Computed values

At the a learned potential, quasi-harmonic to first order, at constant pressure, on a structure that the potential relaxed and DFT didn't level, PrRh2Hg2Tl5 (Amm2) shows a MLIP-predicted specific heat at constant pressure at 300 K of 258 J/(mol K).

At the self-consistent phonons (a learned potential corrected by r2SCAN, on DFT's structure as the potential relaxed it when warm) level, orthorhombic Ca<sub>3</sub>SbP (Pnma) (temperature: 300) shows a vibrational entropy at 300 K by SCPH in a potential corrected to r2SCAN of 179.5 J/(mol K) and a SCPH stabilisation temperature with a machine-learned force field corrected to the r2SCAN level of 0.0 K.

At the a learned potential, quasi-harmonic to first order, at constant pressure, on a structure that the potential relaxed and DFT didn't level, monoclinic niobium diphosphide (NbP<sub>2</sub>) (C2/m) shows a MLIP-predicted specific heat at constant pressure at 300 K of 63.6 J/(mol K).

According to PBEsol, quasi-harmonic to first order, at constant pressure, with the electrons' part, if any, tetragonal Ru<sub>2</sub>Be<sub>3</sub> (P4/mbm) has an isobaric heat capacity C<sub>p</sub> at 300 K (PBEsol) of 93.5 J/(mol K).

As measured, MgTiO3 (R-3) has a linear thermal expansion coefficient of 9.2 10⁻⁶/K (313 to 673 K, commercial dielectric ceramic grade), a heat capacity of 91.9 J/(mol K) (298 K) and a standard entropy of 74.6 J/(mol K) (298.15 K, evaluated table of thermochemical data). According to DFT-PBEsol, geikielite (MgTiO3) (R-3) has a lowest Γ-point phonon frequency excluding acoustic modes (imaginary reported as negative) of 223.6 cm-1, an isotropically averaged linear thermal expansion coefficient (TEC) at 300 K of 8.059 10⁻⁶/K, a thermodynamic Grüneisen parameter γ<sub>th</sub> at 300 K of 1.389, a constant-pressure heat capacity at 300 K of 92.90 J/(mol K) and a S at 298.15 K of 75.10 J/(mol K).

According to PBEsol, harmonic, TiRuTe (F-43m) (element: Te) has a ratio of upper to lower edge frequency of the lowest phonon band gap (PBEsol, 1 if no gap) of 1, a ZPE (PBEsol) of 35.5 meV per atom, a vibrational contribution to the entropy at T = 298 K from DFT-PBEsol of 89.4 J/(mol K), a PBEsol harmonic phonon heat capacity C<sub>V</sub> at 298 K of 69.3 J/(mol K), a normalized first moment of the Te partial phonon DOS (PBEsol) of 158 cm-1 and a one-dimensional root mean square displacement of tellurium atoms at 298 K (PBEsol) of 0.065 Å.

At the PBEsol, harmonic, at constant volume level, tetragonal SrIn<sub>2</sub>Ga<sub>2</sub> (I4/mmm) (element: Sr) shows a PBEsol harmonic phonon heat capacity C<sub>V</sub> at 298 K of 121.5 J/(mol K).

At the PET-OMat, quasi-harmonic to first order, at constant pressure (on a structure that the potential relaxed and DFT didn't) level, tetragonal AcB<sub>2</sub>C<sub>2</sub> (P4/mbm) shows a MLIP-predicted specific heat at constant pressure at 300 K of 74.5 J/(mol K).

According to r2SCAN+rVV10, harmonic, trigonal LiMg<sub>3</sub>S<sub>2</sub>Br<sub>3</sub> (P3m1) has an upper-to-lower edge frequency ratio of the lowest phonon band gap (r2SCAN, 1 if no gap) of 1.15, a r2SCAN ZPE of 36.7 meV per atom, a vibrational contribution to the entropy at 298 K using the r²SCAN functional of 288.9 J/(mol K) and a molar heat capacity at constant volume at 298 K (harmonic, r²SCAN) of 204.3 J/(mol K).

At the self-consistent phonons (a learned potential corrected by r2SCAN+rVV10, on DFT's structure as the potential relaxed it when warm) level, K2Te3 (Pnma) shows a SCPH stabilisation temperature with a machine-learned force field corrected to the r2SCAN level of 0.0 K, a static ω of the softest cell-doubling phonon (T = 300 K, SCPH, r²SCAN-corrected ML potential) of 14 cm-1, a static frequency of the lowest-lying zone-centre optic mode at 300 K by SCPH with an interatomic potential corrected to the r2SCAN level of 29 cm-1, a static frequency of the softest supercell mode at 300 K from SCPH with an r2SCAN-corrected MLIP of 14 cm-1, a vibrational entropy at 300 K by SCPH in a potential corrected to r2SCAN of 245.5 J/(mol K) and a F<sub>vib</sub>(300 K, SCPH, r2SCAN-corrected MLIP) of -74.2 meV per atom.

At the r2SCAN, harmonic level, tetragonal sodium metagallate (NaGaO<sub>2</sub>) (I-42d) shows an upper-to-lower edge frequency ratio of the lowest phonon band gap (r2SCAN, 1 if no gap) of 1.18, a r2SCAN ZPE of 62.5 meV per atom and a vibrational contribution to the entropy at 298 K using the r²SCAN functional of 86.0 J/(mol K).

Experiment gives NaBr (Fm-3m) a linear thermal expansion coefficient of 43 10⁻⁶/K (NaCl type), a Grüneisen parameter of 1.56 (298.15 K, thermodynamic), a heat capacity of 52.3 J/(mol K) (B1, 298 K) and a standard entropy of 86.82 J/(mol K) (single crystal, 298.15 K, low-temperature calorimetry). According to DFT-PBE, rock-salt NaBr (Fm-3m) has an isotropically averaged linear thermal expansion coefficient (TEC) at 300 K of 44.07 10⁻⁶/K, a thermodynamic Grüneisen parameter γ<sub>th</sub> at 300 K of 1.772, a constant-pressure heat capacity at 300 K of 52.16 J/(mol K) and a S at 298.15 K of 88.72 J/(mol K).

At the PET-OMAD, quasi-harmonic to first order, at constant pressure, on a structure that the potential relaxed and DFT didn't level, NaLiHg2Bi2 (P-4m2) shows a MLIP-predicted specific heat at constant pressure at 300 K of 152.4 J/(mol K).

According to DFT-PBEsol, rock-salt strontium monotelluride (SrTe) has an isotropically averaged linear thermal expansion coefficient (TEC) at 300 K of 15.21 10⁻⁶/K, a thermodynamic Grüneisen parameter γ<sub>th</sub> at 300 K of 1.451, a constant-pressure heat capacity at 300 K of 49.90 J/(mol K) and a S at 298.15 K of 91.54 J/(mol K).

According to PET-OMAD-S (machine-learned potential), CsCl-type MgHg has an isotropically averaged linear thermal expansion coefficient (TEC) at 300 K of 26.69 10⁻⁶/K, a thermodynamic Grüneisen parameter γ<sub>th</sub> at 300 K of 2.122, a constant-pressure heat capacity at 300 K of 50.68 J/(mol K) and a S at 298.15 K of 91.22 J/(mol K).

Measurements on Pt (Fm-3m) find a linear thermal expansion coefficient of 9.1 10⁻⁶/K (298 K, annealed), a Grüneisen parameter of 2.54 (derived from expansion, compressibility and heat capacity), a heat capacity of 26.1 J/(mol K) (fcc, 293 K) and a standard entropy of 41.63 J/(mol K) (fcc, 298 K). At the DFT-PBEsol level, platinum (Pt) shows an isotropically averaged linear thermal expansion coefficient (TEC) at 300 K of 8.273 10⁻⁶/K, a thermodynamic Grüneisen parameter γ<sub>th</sub> at 300 K of 2.572, a constant-pressure heat capacity at 300 K of 25.79 J/(mol K) and a S at 298.15 K of 40.69 J/(mol K).

According to PBEsol, harmonic, at constant volume, Cu2NiMnO6 (R3) has a PBEsol harmonic phonon heat capacity C<sub>V</sub> at 298 K of 194 J/(mol K).

In the lab, BP (cubic, F-43m) at ambient pressure shows a standard entropy of 6.4 cal/(mol K) (298 K). At the PET-OMAD-S (machine-learned potential) level, wurtzite boron monophosphide (BP) (at a pressure of 8 GPa) shows a S at 298.15 K of 20.90 J/(mol K).

At the PET-OMAD-S (machine-learned potential) level, tetragonal Ga<sub>2</sub>PN (P-4m2) shows a lowest Γ-point phonon frequency excluding acoustic modes (imaginary reported as negative) of 132.8 cm-1, an isotropically averaged linear thermal expansion coefficient (TEC) at 300 K of 7.758 10⁻⁶/K, an in-plane (⊥ c) coefficient of linear thermal expansion at 300 K of -4.663 10⁻⁶/K, a c-axis coefficient of thermal expansion (CTE) at 300 K of 32.60 10⁻⁶/K, a thermodynamic Grüneisen parameter γ<sub>th</sub> at 300 K of 1.206 and a constant-pressure heat capacity at 300 K of 82.44 J/(mol K).

According to a learned potential, harmonic, on a structure that the potential relaxed and DFT didn't, rhombohedral GaSi<sub>2</sub>P (R3m) has a first phononic band gap edge ratio from a machine-learned interatomic potential (upper/lower, 1 when there is no gap) of 1.03, a ZPE (MLIP) of 55.6 meV per atom and a vibrational contribution to the entropy at T = 298 K (ML potential) of 88.0 J/(mol K).

At the PBEsol, quasi-harmonic to first order, at constant pressure level, MgHfN2 (I41/amd) shows an isobaric heat capacity C<sub>p</sub> at 300 K (PBEsol) of 78.0 J/(mol K).

At the PET-OMAD, anharmonic (SCPH), at 300 K (on a structure that the potential relaxed and DFT didn't) level, tetragonal BaSn<sub>4</sub>Te<sub>5</sub> (I4/mmm) (temperature: 300) shows a mean atomic volume at 300 K by SCPH with a machine-learned force field (MLFF) of 34.37 Å3/atom and a S<sub>vib</sub> (300 K, SCPH, MLIP) of 534 J/(mol K).

According to r2SCAN, quasi-harmonic to first order, at constant pressure, with the electrons' part, if any, columbite-type zinc metavanadate (ZnV2O6) has a heat capacity at constant pressure at 300 K (r2SCAN) of 166.5 J/(mol K).

Experimentally, CuAlO2 (R-3m) has a standard entropy of 16 cal/(mol K) (298 K). At the PET-OMAD-S (machine-learned potential) level, 2H delafossite copper aluminum dioxide (CuAlO2) shows a S at 298.15 K of 68.96 J/(mol K).

When BAs (F-43m) at ambient pressure is measured, the Grüneisen parameter is 0.82 (295 K, from measured expansion), the heat capacity is 32.382 J/(mol K) (298.15 K) and the standard entropy is 31.5 J/(mol K) (298 K). When BAs (zinc blende, F-43m) at ambient pressure is measured, the linear thermal expansion coefficient is 3.6 10⁻⁶/K (300 K, single-crystal XRD plus neutron powder diffraction). According to PET-OMAD-S (machine-learned potential), cubic boron monoarsenide (BAs) (F-43m) (at a pressure of 12 GPa) has an isotropically averaged linear thermal expansion coefficient (TEC) at 300 K of 2.665 10⁻⁶/K, a thermodynamic Grüneisen parameter γ<sub>th</sub> at 300 K of 0.675, a constant-pressure heat capacity at 300 K of 32.98 J/(mol K) and a S at 298.15 K of 31.38 J/(mol K).

At the PET-OMat, anharmonic (SCPH), at 300 K, on a structure that the potential relaxed and DFT didn't level, tetragonal SrBePF (P4/nmm) (temperature: 300) shows a mean atomic volume at 300 K by SCPH with a machine-learned force field (MLFF) of 16.90 Å3/atom and a S<sub>vib</sub> (300 K, SCPH, MLIP) of 98.0 J/(mol K).

At the DFT-PBEsol level, tetragonal niobium monophosphide (NbP) (I4<sub>1</sub>md) shows a lowest Γ-point phonon frequency excluding acoustic modes (imaginary reported as negative) of 187.8 cm-1, an isotropically averaged linear thermal expansion coefficient (TEC) at 300 K of 5.209 10⁻⁶/K, a thermodynamic Grüneisen parameter γ<sub>th</sub> at 300 K of 1.384, a constant-pressure heat capacity at 300 K of 42.76 J/(mol K) and a S at 298.15 K of 41.80 J/(mol K).

Measurements on Os (P63/mmc) at ambient pressure find a standard entropy of 33 J/(mol K) (298 K). According to DFT-PBEsol, hcp osmium (Os) (at a pressure of 3 GPa) has a S at 298.15 K of 31.38 J/(mol K).

At the a learned potential, quasi-harmonic to first order, at constant pressure, on a structure that the potential relaxed and DFT didn't level, La4AlSe3 (Pm-3m) shows a MLIP-predicted specific heat at constant pressure at 300 K of 193.6 J/(mol K).

According to self-consistent phonons (a learned potential corrected by PBEsol, on DFT's structure as the potential relaxed it when warm), rhombohedral Rb<sub>3</sub>Cu<sub>3</sub>As<sub>2</sub> (R-3m) (temperature: 600) has a F<sub>vib</sub>(600 K) from SCPH with a PBEsol-corrected MLIP of -234.3 meV per atom, a phonon entropy S<sub>ph</sub> (600 K, SCPH, PBEsol-corrected machine-learning force field) of 501.6 J/(mol K) and a dynamical stabilization temperature (SCPH, PBEsol-corrected potential) of 0.0 K.

According to DFT-PBEsol, NbMo (Pm-3m) has an isotropically averaged linear thermal expansion coefficient (TEC) at 300 K of 5.465 10⁻⁶/K, a thermodynamic Grüneisen parameter γ<sub>th</sub> at 300 K of 1.597, a constant-pressure heat capacity at 300 K of 47.56 J/(mol K) and a S at 298.15 K of 57.86 J/(mol K).

At the PBEsol, quasi-harmonic to first order, at constant pressure level, LiLaB2O5 (C2221) shows an isobaric heat capacity C<sub>p</sub> at 300 K (PBEsol) of 144.9 J/(mol K).